{"compound": "antifluorite Na2S", "space_group": "Fm-3m, No. 225", "method": "DFT-PBEsol", "mean linear thermal expansion coefficient at 300 K [10⁻⁶/K]": 24.62, "mean Grüneisen parameter at 300 K": 1.311, "heat capacity at constant pressure at 300 K [J/(mol K)]": 72.48, "entropy at 298.15 K [J/(mol K)]": 94.92, "expt.": "heat capacity 82.8 J/(mol K) (298 K), standard entropy 96 J/(mol K)"}
{"compound": "Sr2CdC3N6", "space_group": "C2/m", "method": "PET-OMAD-S (machine-learned potential)", "mean linear thermal expansion coefficient at 300 K [10⁻⁶/K]": 9.633, "mean Grüneisen parameter at 300 K": 0.947, "heat capacity at constant pressure at 300 K [J/(mol K)]": 213.6, "entropy at 298.15 K [J/(mol K)]": 264.6}
{"compound": "rock salt AlN", "method": "DFT (LDA)", "mean linear thermal expansion coefficient at 300 K [10⁻⁶/K]": 6.446, "mean Grüneisen parameter at 300 K": 1.659, "heat capacity at constant pressure at 300 K [J/(mol K)]": 31.84, "entropy at 298.15 K [J/(mol K)]": 19.780, "expt.": "AlN (P63mc): heat capacity 29.2 J/(mol K), standard entropy 20.17 J/(mol K) (298.15 K); AlN (wurtzite, P63mc): linear thermal expansion coefficient 4 10⁻⁶/K"}
{"compound": "rock-salt InN", "space_group": "Fm-3m", "method": "DFT-r2SCAN", "mean linear thermal expansion coefficient at 300 K [10⁻⁶/K]": 10.19, "mean Grüneisen parameter at 300 K": 2.067, "heat capacity at constant pressure at 300 K [J/(mol K)]": 42.76, "entropy at 298.15 K [J/(mol K)]": 46.70, "expt.": "InN (hexagonal, P63mc): standard entropy 43.5 J/(mol K) (298 K); InN (wurtzite, P63mc): linear thermal expansion coefficient 3.8 10⁻⁶/K (298 K), heat capacity 41.8 J/(mol K) (300 K)"}
{"compound": "cubic SrF2", "space_group": "Fm-3m", "system": "started as Pnma", "method": "DFT-r2SCAN", "mean linear thermal expansion coefficient at 300 K [10⁻⁶/K]": 16.42, "mean Grüneisen parameter at 300 K": 1.611, "heat capacity at constant pressure at 300 K [J/(mol K)]": 69.27, "expt.": "linear thermal expansion coefficient 17.5 10⁻⁶/K (270 K, interferometry), Grüneisen parameter 1.62 (fluorite, thermal expansion data), heat capacity 69.84 J/(mol K) (fluorite, 298 K)"}
{"compound": "rock salt ScAs", "space_group": "Fm-3m, No. 225", "method": "PET-OMAD-S (machine-learned potential)", "remark": "doubtful: differences from other cells or methods may come from unequal k-meshes, smearings or other settings", "mean linear thermal expansion coefficient at 300 K [10⁻⁶/K]": 11.28, "mean Grüneisen parameter at 300 K": 1.539, "heat capacity at constant pressure at 300 K [J/(mol K)]": 47.20, "entropy at 298.15 K [J/(mol K)]": 59.98}
{"compound": "chernovite (YAsO4)", "method": "DFT-r2SCAN", "mean linear thermal expansion coefficient at 300 K [10⁻⁶/K]": 3.901, "mean Grüneisen parameter at 300 K": 0.700, "heat capacity at constant pressure at 300 K [J/(mol K)]": 109.86, "entropy at 298.15 K [J/(mol K)]": 111.12, "expt.": "heat capacity 120.75 J/(mol K) (single crystal, 298.15 K)"}
{"compound": "PdPt3S4", "space_group": "Fmmm, No. 69", "method": "DFT-PBEsol", "mean linear thermal expansion coefficient at 300 K [10⁻⁶/K]": 3.434, "mean Grüneisen parameter at 300 K": 0.677, "heat capacity at constant pressure at 300 K [J/(mol K)]": 173.36, "entropy at 298.15 K [J/(mol K)]": 225.12}
{"compound": "PdS", "space_group": "P42/mmc", "method": "DFT-r2SCAN", "mean linear thermal expansion coefficient at 300 K [10⁻⁶/K]": 4.605, "mean Grüneisen parameter at 300 K": 0.740, "heat capacity at constant pressure at 300 K [J/(mol K)]": 44.02, "entropy at 298.15 K [J/(mol K)]": 55.78, "expt.": "PdS (P42/m): heat capacity 43.64 J/(mol K) (298.15 K, adiabatic), standard entropy 46 J/(mol K) (298 K)"}
{"compound": "B1 InP", "method": "DFT-r2SCAN", "mean linear thermal expansion coefficient at 300 K [10⁻⁶/K]": 17.44, "mean Grüneisen parameter at 300 K": 2.313, "heat capacity at constant pressure at 300 K [J/(mol K)]": 49.96, "entropy at 298.15 K [J/(mol K)]": 74.36, "expt.": "InP (F-43m): Grüneisen parameter 0.6 (high-temperature value, thermal expansion), heat capacity 45.4 J/(mol K) (298.15 K, evaluated compilation), standard entropy 59.8 J/(mol K) (298.15 K, evaluated compilation); InP (zincblende, F-43m): linear thermal expansion coefficient 4.5 10⁻⁶/K (298 K)"}
{"compound": "Sr4H5F3", "space_group": "P-43m, No. 215", "method": "PET-OMAD-S (machine-learned potential)", "mean linear thermal expansion coefficient at 300 K [10⁻⁶/K]": 19.67, "mean Grüneisen parameter at 300 K": 1.597, "heat capacity at constant pressure at 300 K [J/(mol K)]": 211.6, "entropy at 298.15 K [J/(mol K)]": 250.7}
{"compound": "zinc blende SiGe", "space_group": "F-43m, No. 216", "method": "DFT (LDA)", "mean linear thermal expansion coefficient at 300 K [10⁻⁶/K]": 4.017, "mean Grüneisen parameter at 300 K": 0.603, "heat capacity at constant pressure at 300 K [J/(mol K)]": 43.04, "entropy at 298.15 K [J/(mol K)]": 50.86}
{"compound": "TaNbNi6", "space_group": "Cmmm, No. 65", "method": "PET-OMAD-S (machine-learned potential)", "mean linear thermal expansion coefficient at 300 K [10⁻⁶/K]": 10.25, "mean Grüneisen parameter at 300 K": 2.069, "heat capacity at constant pressure at 300 K [J/(mol K)]": 189.12, "entropy at 298.15 K [J/(mol K)]": 231.84}
{"compound": "A15 Nb3Pt", "space_group": "Pm-3n", "method": "DFT-PBEsol", "mean linear thermal expansion coefficient at 300 K [10⁻⁶/K]": 6.427, "mean Grüneisen parameter at 300 K": 1.790, "heat capacity at constant pressure at 300 K [J/(mol K)]": 99.28, "entropy at 298.15 K [J/(mol K)]": 143.84}
{"compound": "Mg4TeSe3", "space_group": "P-43m, No. 215", "method": "DFT-r2SCAN", "mean linear thermal expansion coefficient at 300 K [10⁻⁶/K]": 5.922, "mean Grüneisen parameter at 300 K": 0.606, "heat capacity at constant pressure at 300 K [J/(mol K)]": 185.12, "entropy at 298.15 K [J/(mol K)]": 267.60}
{"compound": "tetragonal LaVO4", "space_group": "I41/amd", "method": "DFT-PBEsol", "mean linear thermal expansion coefficient at 300 K [10⁻⁶/K]": 3.347, "mean Grüneisen parameter at 300 K": 0.534, "heat capacity at constant pressure at 300 K [J/(mol K)]": 114.00, "entropy at 298.15 K [J/(mol K)]": 127.50, "expt.": "LaVO4 (P21/c): linear thermal expansion coefficient 9.74 10⁻⁶/K (303 to 1173 K, high-temperature powder XRD)"}
{"compound": "CsCl-type TiRu", "method": "PET-OMAD-S (machine-learned potential)", "mean linear thermal expansion coefficient at 300 K [10⁻⁶/K]": 7.782, "mean Grüneisen parameter at 300 K": 1.793, "heat capacity at constant pressure at 300 K [J/(mol K)]": 46.16, "entropy at 298.15 K [J/(mol K)]": 53.48}
{"compound": "Mg2AlB6", "space_group": "R-3m, No. 166", "method": "DFT-r2SCAN", "mean linear thermal expansion coefficient at 300 K [10⁻⁶/K]": 8.159, "mean Grüneisen parameter at 300 K": 1.435, "heat capacity at constant pressure at 300 K [J/(mol K)]": 141.57, "entropy at 298.15 K [J/(mol K)]": 97.74}
{"compound": "CaHgF4", "space_group": "P4/mmm", "method": "DFT-r2SCAN", "mean linear thermal expansion coefficient at 300 K [10⁻⁶/K]": 17.29, "mean Grüneisen parameter at 300 K": 1.913, "heat capacity at constant pressure at 300 K [J/(mol K)]": 138.24, "entropy at 298.15 K [J/(mol K)]": 164.04}
{"compound": "pyrite-type MgSe2", "space_group": "Pa-3", "method": "DFT-PBEsol", "mean linear thermal expansion coefficient at 300 K [10⁻⁶/K]": 12.16, "mean Grüneisen parameter at 300 K": 1.142, "heat capacity at constant pressure at 300 K [J/(mol K)]": 71.01, "entropy at 298.15 K [J/(mol K)]": 102.03}
{"compound": "In4BiN3", "space_group": "P-43m, No. 215", "method": "PET-OMAD-S (machine-learned potential)", "mean linear thermal expansion coefficient at 300 K [10⁻⁶/K]": 4.962, "mean Grüneisen parameter at 300 K": 0.716, "heat capacity at constant pressure at 300 K [J/(mol K)]": 176.56, "entropy at 298.15 K [J/(mol K)]": 257.52}
{"compound": "Mn3Fe", "space_group": "Pm-3m, No. 221", "method": "PET-OMAD-S (machine-learned potential)", "mean linear thermal expansion coefficient at 300 K [10⁻⁶/K]": 10.01, "mean Grüneisen parameter at 300 K": 2.249, "heat capacity at constant pressure at 300 K [J/(mol K)]": 93.84, "entropy at 298.15 K [J/(mol K)]": 109.92}
{"compound": "Be3RuTi4", "space_group": "Im-3m, No. 229", "method": "DFT-PBEsol", "mean linear thermal expansion coefficient at 300 K [10⁻⁶/K]": 7.998, "mean Grüneisen parameter at 300 K": 1.376, "heat capacity at constant pressure at 300 K [J/(mol K)]": 169.92, "entropy at 298.15 K [J/(mol K)]": 172.40}
{"compound": "Rh", "method": "PET-OMAD-S (machine-learned potential)", "mean linear thermal expansion coefficient at 300 K [10⁻⁶/K]": 8.358, "mean Grüneisen parameter at 300 K": 2.391, "heat capacity at constant pressure at 300 K [J/(mol K)]": 23.82, "entropy at 298.15 K [J/(mol K)]": 29.75, "expt.": "linear thermal expansion coefficient 8.5 10⁻⁶/K (fcc, 293 to 373 K), Grüneisen parameter 2.23, heat capacity 25.4 J/(mol K) (fcc, 273 K), standard entropy 31.7 J/(mol K) (300 K)"}
{"compound": "cubic ZrP", "method": "DFT-r2SCAN", "mean linear thermal expansion coefficient at 300 K [10⁻⁶/K]": 8.853, "mean Grüneisen parameter at 300 K": 1.866, "heat capacity at constant pressure at 300 K [J/(mol K)]": 45.84, "entropy at 298.15 K [J/(mol K)]": 54.40}
{"compound": "Mg2CuAgSb2", "space_group": "P-4m2, No. 115", "method": "PET-OMAD-S (machine-learned potential)", "mean linear thermal expansion coefficient at 300 K [10⁻⁶/K]": 18.83, "mean Grüneisen parameter at 300 K": 1.975, "heat capacity at constant pressure at 300 K [J/(mol K)]": 147.96, "entropy at 298.15 K [J/(mol K)]": 223.02}
{"compound": "SrFe2P2", "space_group": "I4/mmm, No. 139", "method": "PET-OMAD-S (machine-learned potential)", "mean linear thermal expansion coefficient at 300 K [10⁻⁶/K]": 11.12, "mean Grüneisen parameter at 300 K": 1.184, "heat capacity at constant pressure at 300 K [J/(mol K)]": 109.30, "entropy at 298.15 K [J/(mol K)]": 124.25}
{"compound": "SrPb3S4", "space_group": "Pm-3m", "method": "PET-OMAD-S (machine-learned potential)", "mean linear thermal expansion coefficient at 300 K [10⁻⁶/K]": 20.67, "mean Grüneisen parameter at 300 K": 2.158, "heat capacity at constant pressure at 300 K [J/(mol K)]": 200.40, "entropy at 298.15 K [J/(mol K)]": 345.68}
{"compound": "NaCl-type NaBr", "method": "PET-OMAD-S (machine-learned potential)", "mean linear thermal expansion coefficient at 300 K [10⁻⁶/K]": 40.63, "mean Grüneisen parameter at 300 K": 1.656, "heat capacity at constant pressure at 300 K [J/(mol K)]": 51.54, "entropy at 298.15 K [J/(mol K)]": 86.72, "expt.": "linear thermal expansion coefficient 43 10⁻⁶/K (NaCl type), Grüneisen parameter 1.57 (298 K), heat capacity 51.4 J/(mol K) (298.15 K, evaluated compilation), standard entropy 86.8 J/(mol K) (298.15 K, evaluated compilation)"}
{"compound": "Fe", "space_group": "Fm-3m, No. 225", "method": "PET-OMAD-S (machine-learned potential)", "mean linear thermal expansion coefficient at 300 K [10⁻⁶/K]": 11.05, "mean Grüneisen parameter at 300 K": 2.604, "heat capacity at constant pressure at 300 K [J/(mol K)]": 23.28, "entropy at 298.15 K [J/(mol K)]": 24.97, "expt.": "Fe (Im-3m): linear thermal expansion coefficient 12 10⁻⁶/K (at STP); Fe (bcc, Im-3m): Grüneisen parameter 1.6 (298 K, from expansion, compressibility and heat capacity); Fe (phase not stated): heat capacity 25.1 J/(mol K) (average specific heat); Fe (α, Im-3m): standard entropy 27.28 J/(mol K) (298 K)"}
{"compound": "MgCN2", "space_group": "C2/m, No. 12", "method": "DFT-PBEsol", "remark": "doubtful: it relaxed to a cell whose proportions differ from the given one's by over 8%", "mean linear thermal expansion coefficient at 300 K [10⁻⁶/K]": 10.89, "mean Grüneisen parameter at 300 K": 1.219, "heat capacity at constant pressure at 300 K [J/(mol K)]": 65.80, "entropy at 298.15 K [J/(mol K)]": 57.00}
{"compound": "SrCN2", "space_group": "C2/m, No. 12", "method": "DFT-PBEsol", "mean linear thermal expansion coefficient at 300 K [10⁻⁶/K]": 8.330, "mean Grüneisen parameter at 300 K": 0.865, "heat capacity at constant pressure at 300 K [J/(mol K)]": 70.92, "entropy at 298.15 K [J/(mol K)]": 86.20}